Within DFT-PBEsol, Pb2SeS [P4/mmm] (remark: doubtful: the gap is so narrow that the bands may be crossed or inverted) is found to have a theoretical Eg of 0.1 eV. Experiment gives PbS0.5Se0.5 (alloy, Fm-3m) a band gap of 0.33 eV (300 K).
Si at the N position in boron nitride [Cmc2₁] (doped at 1 in 16, biaxially strained by +1% in the (112̄0) plane) was studied in PET-OMat-S (machine-learned potential), where its substitution energy equals 10.5 eV.
SrPd₂In₂ [I4/mmm] was studied in DFT-r2SCAN, where its volume per atom equals 24 Å^3/atom.
Within DFT-r2SCAN, CaPm₂O₄ [Pbam] (remark: 4f moments left out) is found to have a net magnetization of 0.0 μB/atom.
Within DFT-r2SCAN, K₃BiOSe₃ [R3m] is found to have an enthalpy of formation of -1.1 eV per atom.
TlBiO₂ [P4mm] was studied in DFT-HSE06, where its theoretical min. direct gap equals 3.03 eV, its ρ equals 8.85 g/cm³ and its decomposition energy ΔEd (compound minus competing phases) equals 43 meV atom⁻¹.
A 2D sheet of 1T-titanium diselenide (5L) was studied in SCAN, where its near-Fermi-level density of states (DOS, window half-width ≈ 0.2 eV) equals 0.235 states/eV per atom.
scandium chloride [R3̄] was studied in the Bethe-Salpeter equation (on r2SCAN's bands), where its first bright exciton's total oscillator strength equals 2.50 per nm³, its energy of the lowest singlet exciton relative to the lowest triplet equals 52.0 meV, its BSE binding energy of the lowest singlet exciton equals 1.568 eV and its energy of the first bright exciton relative to the lowest singlet exciton equals 141 meV.
Within r2SCAN+rVV10, NaAgIn₂Se₄ [I4̄] is found to have a ρ of 4.88 g/cm³, a decomposition energy ΔEd (compound minus competing phases) of 33 meV atom⁻¹ and a cohesive energy of the solid of 3.27 eV per atom.
lanthanum tungsten nitride [R3c] was studied in DFT-PBE, where its enthalpy of formation equals -1.0 eV per atom.
Within DFT-PBE, Hf3TaC4 [Pm-3m] is found to have a volume per atom of 12 Å^3/atom.
LuPd3 [Pm-3m] was studied in PET-OMat-S (machine-learned potential), where its lowest optical phonon frequency at Γ (imaginary shown as negative) equals 106.6 cm-1.
Within DFT-r2SCAN, W₂Os₃Be [P6₃/mmc] is found to have a ρ of 18.73 g/cm³, a decomposition energy ΔEd (compound minus competing phases) of 301 meV atom⁻¹, a cohesive energy of the solid of 7.19 eV per atom and a density of states at the Fermi level of 0.75 per eV per atom.
cubic sodium tungstate was studied in DFT-r2SCAN, where its volume per atom equals 13 Å^3/atom. Experimentally, it has a volume of 13.59 Å³/atom (298 K, diffraction).
Within rev-vdW-DF2, TaNbAg₂ [P4/mmm] is found to have an enthalpy of formation of 0.3 eV per atom.
Within r2SCAN+rVV10, Ti₂O₄·3H₂O [C2] is found to have a net magnetization of 0.0 μB/atom.
B₂NAs [P4̄m2] (ε_[110] = -3%, uniaxial) was studied in GFN1-xTB (tight binding), where its volume per atom equals 9 Å^3/atom.
YbPdAl₂ [Cmcm] (spin-restricted) was studied in DFT-r2SCAN, where its bulk modulus B equals 77 GPa.
Within r2SCAN+rVV10, RbSc₂HTe₂ [P4/mmm] (remark: the magnetic order is undecided) is found to have a largest site-resolved magnetic moment of 0.39 Bohr magnetons, a saturation magnetisation μ_0M_s of 0.12 T, a spin polarization ratio at the Fermi energy (absolute value) of 53 % and an energy advantage of parallel spin alignment over the best alternative arrangement of 1 meV per magnetic atom.
RbYI₃ [P6₃22] was studied in r2SCAN+rVV10, where its volume per atom equals 47 Å^3/atom.
Within DFT-PBEsol, lanthanum aluminum germanide [I4₁md] (pressure: 0.5 GPa) is found to have a lattice parameter along the a axis of 4.299 angstrom, a unit cell dimension c of 14.72 angstrom, a ρ of 5.824 g/cm³, a mean NN distance of 2.721 angstrom, a minimum first-shell coordination distance d_min of Al of 2.453 angstrom and a longest Al bond length in the first coordination shell of 2.475 angstrom. In the lab, LaAlGe (LaPtSi-type tetragonal, I41md) at ambient pressure shows a = 4.334, c = 14.81 Å (single crystal, 250 K, single-crystal x-ray diffraction).
VZrCSi [P4/mmm] (on the lattice of HfZrCSi) was studied in DFT-PBE, where its net magnetization equals 0.0 μB/atom.
Within DFT-HSE06, Sn₂IF₃ [Cmcm] is found to have a theoretical Eg of 3.1 eV.
zircon-type LuVO4 [I41/amd] was studied in PET-OMAD-S (machine-learned potential) (remark: without LO-TO splitting), where its highest optical phonon frequency at Γ equals 853 cm-1. As measured, it has a highest zone-centre phonon of 899 cm⁻¹ (Raman).